Calculations on Sr2IrAgAl4 (Amm2) with r2SCAN (remark: metallic, and in good metals electrons carry most of the heat) yield a ratio of bulk to shear moduli (K/G) of 1.59, a speed of longitudinal sound waves of 4.36 km/s, a shear-wave speed c_s of 2.55 km/s, an average speed of sound of 2.83 km/s, a Θ_D of 297 K and a minimum phonon thermal conductivity of 0.65 W/(m·K).
Calculations on Sc3MgZn2 (P4/mmm) with r2SCAN (remark: metallic, and in good metals electrons carry most of the heat) yield a ratio of bulk to shear moduli (K/G) of 1.74, a speed of longitudinal sound waves of 5.43 km/s, a shear-wave speed c_s of 3.10 km/s, an average speed of sound of 3.44 km/s, a Θ_D of 377 K and a minimum phonon thermal conductivity of 0.88 W/(m·K).
With r2SCAN, we obtain for Lu2O3 (#167) a ratio of bulk to shear moduli (K/G) of 2.17, a speed of longitudinal sound waves of 5.24 km/s, a shear-wave speed c_s of 2.80 km/s, an average speed of sound of 3.12 km/s, a Θ_D of 390 K and a minimum phonon thermal conductivity of 1.1 W/(m·K). In experiments on Lu2O3 (Mn2O3 type, Ia-3), the longitudinal speed of sound is 5.073 km/s (polycrystal, 293 K, 96% dense, resonance), the transverse speed of sound is 2.772 km/s (polycrystal, 293 K, 96% dense, resonance) and the Debye temperature is 376.1 K (polycrystal, 293 K, from elastic constants, 96% dense).
With r2SCAN, we obtain for Pd2Ni6LaCaB2 (#191) (remark: metallic, and in good metals electrons carry most of the heat) a ratio of bulk to shear moduli (K/G) of 2.26, a speed of longitudinal sound waves of 5.49 km/s, a shear-wave speed c_s of 2.90 km/s, an average speed of sound of 3.24 km/s, a Θ_D of 406 K and a minimum phonon thermal conductivity of 1.1 W/(m·K).
Calculations on Al4CuPdSr2 (#38) with r2SCAN (remark: metallic, and in good metals electrons carry most of the heat) yield a ratio of bulk to shear moduli (K/G) of 1.50, a speed of longitudinal sound waves of 4.95 km/s, a shear-wave speed c_s of 2.94 km/s, an average speed of sound of 3.26 km/s, a Θ_D of 346 K and a minimum phonon thermal conductivity of 0.77 W/(m·K).
Calculations on Al12PdSc4 (#229) with r2SCAN (remark: metallic, and in good metals electrons carry most of the heat) yield a ratio of bulk to shear moduli (K/G) of 1.45, a speed of longitudinal sound waves of 7.35 km/s, a shear-wave speed c_s of 4.40 km/s, an average speed of sound of 4.87 km/s, a Θ_D of 561 K and a minimum phonon thermal conductivity of 1.3 W/(m·K).
With r2SCAN, we obtain for Cr4MnAl (P4/mmm) (remark: metallic, and in good metals electrons carry most of the heat) a ratio of bulk to shear moduli (K/G) of 0.90, a speed of longitudinal sound waves of 5.89 km/s, a shear-wave speed c_s of 3.95 km/s, an average speed of sound of 4.31 km/s, a Θ_D of 538 K and a minimum phonon thermal conductivity of 1.3 W/(m·K).
Calculations on RhY6O12 (#148) with r2SCAN yield a ratio of bulk to shear moduli (K/G) of 2.27, a speed of longitudinal sound waves of 6.72 km/s, a shear-wave speed c_s of 3.54 km/s, an average speed of sound of 3.96 km/s, a Θ_D of 496 K and a minimum phonon thermal conductivity of 1.4 W/(m·K).
With r2SCAN, we obtain for In4ScCaO8 (#160) (remark: metallic, and in good metals electrons carry most of the heat) a ratio of bulk to shear moduli (K/G) of 3.32, a speed of longitudinal sound waves of 5.87 km/s, a shear-wave speed c_s of 2.72 km/s, an average speed of sound of 3.06 km/s, a Θ_D of 378 K and a minimum phonon thermal conductivity of 1.1 W/(m·K).
Calculations on C5H8AgBrN2 (#15) with r2SCAN+rVV10 yield a ratio of bulk to shear moduli (K/G) of 3.22, a speed of longitudinal sound waves of 2.70 km/s, a shear-wave speed c_s of 1.26 km/s, an average speed of sound of 1.42 km/s, a Θ_D of 191 K and a minimum phonon thermal conductivity of 0.59 W/(m·K).
Calculations on CdSbP (#5) with r2SCAN+rVV10 yield a ratio of bulk to shear moduli (K/G) of 1.93, a speed of longitudinal sound waves of 3.54 km/s, a shear-wave speed c_s of 1.96 km/s, an average speed of sound of 2.19 km/s, a Θ_D of 219 K and a minimum phonon thermal conductivity of 0.47 W/(m·K).
With r2SCAN, we obtain for La2Nb2N5 (C2/m) (remark: metallic, and in good metals electrons carry most of the heat) a ratio of bulk to shear moduli (K/G) of 1.83, a speed of longitudinal sound waves of 5.99 km/s, a shear-wave speed c_s of 3.37 km/s, an average speed of sound of 3.75 km/s, a Θ_D of 456 K and a minimum phonon thermal conductivity of 1.2 W/(m·K).
With r2SCAN, we obtain for Mn6AlGe (Pm-3) (remark: metallic, and in good metals electrons carry most of the heat) a ratio of bulk to shear moduli (K/G) of 1.17, a speed of longitudinal sound waves of 5.03 km/s, a shear-wave speed c_s of 3.18 km/s, an average speed of sound of 3.50 km/s, a Θ_D of 430 K and a minimum phonon thermal conductivity of 1.1 W/(m·K).
Calculations on AlGa2Au2 (#194) with r2SCAN (remark: metallic, and in good metals electrons carry most of the heat) yield a ratio of bulk to shear moduli (K/G) of 3.79, a speed of longitudinal sound waves of 3.76 km/s, a shear-wave speed c_s of 1.66 km/s, an average speed of sound of 1.88 km/s, a Θ_D of 211 K and a minimum phonon thermal conductivity of 0.56 W/(m·K).
Calculations on AuAgPtPd (#160) with r2SCAN (remark: metallic, and in good metals electrons carry most of the heat) yield a ratio of bulk to shear moduli (K/G) of 3.63, a speed of longitudinal sound waves of 3.90 km/s, a shear-wave speed c_s of 1.75 km/s, an average speed of sound of 1.97 km/s, a Θ_D of 233 K and a minimum phonon thermal conductivity of 0.64 W/(m·K).
Calculations on chalcopyrite InCuTe2 with r2SCAN+rVV10 yield a ratio of bulk to shear moduli (K/G) of 2.40, a speed of longitudinal sound waves of 3.66 km/s, a shear-wave speed c_s of 1.89 km/s, an average speed of sound of 2.12 km/s, a Θ_D of 204 K and a minimum phonon thermal conductivity of 0.43 W/(m·K). In experiments on it, the longitudinal speed of sound is 3.516 km/s (polycrystal, 295 K, ultrasonic pulse-echo), the transverse speed of sound is 1.853 km/s (polycrystal, 295 K, ultrasonic pulse-echo), the mean speed of sound is 2.072 km/s (polycrystal, 295 K, Debye average of ultrasonic pulse-echo speeds) and the Debye temperature is 195 K (calorimetric, specific heat).
With r2SCAN, we obtain for Pd8Al17Si4 (I41/a) (remark: metallic, and in good metals electrons carry most of the heat) a ratio of bulk to shear moduli (K/G) of 2.77, a speed of longitudinal sound waves of 5.86 km/s, a shear-wave speed c_s of 2.89 km/s, an average speed of sound of 3.25 km/s, a Θ_D of 389 K and a minimum phonon thermal conductivity of 1.1 W/(m·K).
With r2SCAN, we obtain for Ti2Y2O7 (#12) a ratio of bulk to shear moduli (K/G) of 3.37, a speed of longitudinal sound waves of 6.72 km/s, a shear-wave speed c_s of 3.10 km/s, an average speed of sound of 3.49 km/s, a Θ_D of 424 K and a minimum phonon thermal conductivity of 1.2 W/(m·K).
With r2SCAN, we obtain for Ni3Ga4 (Ia-3d) (remark: metallic, and in good metals electrons carry most of the heat) a ratio of bulk to shear moduli (K/G) of 2.18, a speed of longitudinal sound waves of 5.49 km/s, a shear-wave speed c_s of 2.93 km/s, an average speed of sound of 3.27 km/s, a Θ_D of 414 K and a minimum phonon thermal conductivity of 1.1 W/(m·K).
Calculations on sanguite (CuKCl3) with r2SCAN+rVV10 yield a ratio of bulk to shear moduli (K/G) of 1.92, a speed of longitudinal sound waves of 3.57 km/s, a shear-wave speed c_s of 1.98 km/s, an average speed of sound of 2.21 km/s, a Θ_D of 227 K and a minimum phonon thermal conductivity of 0.50 W/(m·K).
Calculations on La5GeSe4 (#87) with r2SCAN+rVV10 (remark: metallic, and in good metals electrons carry most of the heat) yield a ratio of bulk to shear moduli (K/G) of 1.84, a speed of longitudinal sound waves of 4.44 km/s, a shear-wave speed c_s of 2.49 km/s, an average speed of sound of 2.77 km/s, a Θ_D of 270 K and a minimum phonon thermal conductivity of 0.56 W/(m·K).
Calculations on Sn2InMnSe5 (#36) with r2SCAN+rVV10 (remark: metallic, and in good metals electrons carry most of the heat) yield a ratio of bulk to shear moduli (K/G) of 1.90, a speed of longitudinal sound waves of 2.69 km/s, a shear-wave speed c_s of 1.50 km/s, an average speed of sound of 1.67 km/s, a Θ_D of 167 K and a minimum phonon thermal conductivity of 0.36 W/(m·K).
With r2SCAN, we obtain for InCu2Mg (#225) (remark: metallic, and in good metals electrons carry most of the heat) a ratio of bulk to shear moduli (K/G) of 2.17, a speed of longitudinal sound waves of 4.63 km/s, a shear-wave speed c_s of 2.48 km/s, an average speed of sound of 2.77 km/s, a Θ_D of 330 K and a minimum phonon thermal conductivity of 0.85 W/(m·K).
Calculations on BaS2 (#140) with r2SCAN+rVV10 yield a ratio of bulk to shear moduli (K/G) of 2.22, a speed of longitudinal sound waves of 4.37 km/s, a shear-wave speed c_s of 2.32 km/s, an average speed of sound of 2.59 km/s, a Θ_D of 256 K and a minimum phonon thermal conductivity of 0.55 W/(m·K).